[PET-MAD, harmonic, at constant volume, on a structure that the potential relaxed and DFT didn't] ThBN (space group Cmcm, no. 63), element: B: harmonic phonon heat capacity at 298 K calculated with a machine-learned potential = 55.2 J/(mol K)
[a learned potential, harmonic, on a structure that the potential relaxed and DFT didn't] SrCdO2 (space group Pmmm): upper edge divided by lower edge of the lowest-frequency gap in the phonon spectrum computed with a machine-learning force field (1 without a gap) = 1, zero-point energy from a machine-learned potential = 43.3 meV/atom, MLIP vibrational entropy S_vib at 298 K = 110.0 J/(mol K)
[PBEsol+DMFT at 600 K with a fixed double counting, paramagnetic] LaNiO3 (space group R-3c), double counting: fixed, kelvin: 600: gap in the paramagnetic DMFT spectral function = 0.0 eV, effective mass enhancement from dynamical mean-field theory = 2.6, DMFT Sommerfeld coefficient Cel/T per formula unit = 9.9 mJ/(mol K²), largest long-lived local moment of the paramagnet along a single axis from dynamical mean-field theory = 0.5 Bohr magnetons, largest DMFT instantaneous on-site magnetic moment (z component) = 1.35 Bohr magnetons [expt.: LaNiO3 (R-3c): band gap 0 eV (a metal, no gap), Sommerfeld coefficient 11.7 mJ/(mol K²) (on a single crystal)]
[PET-MAD, harmonic (on a structure that the potential relaxed and DFT didn't)] InPb3 (space group Pm-3m, no. 221): upper edge divided by lower edge of the lowest-frequency gap in the phonon spectrum computed with a machine-learning force field (1 without a gap) = 1, zero-point energy from a machine-learned potential = 8.7 meV/atom, MLIP vibrational entropy S_vib at 298 K = 256.0 J/(mol K), harmonic phonon heat capacity at 298 K calculated with a machine-learned potential = 99.2 J/(mol K)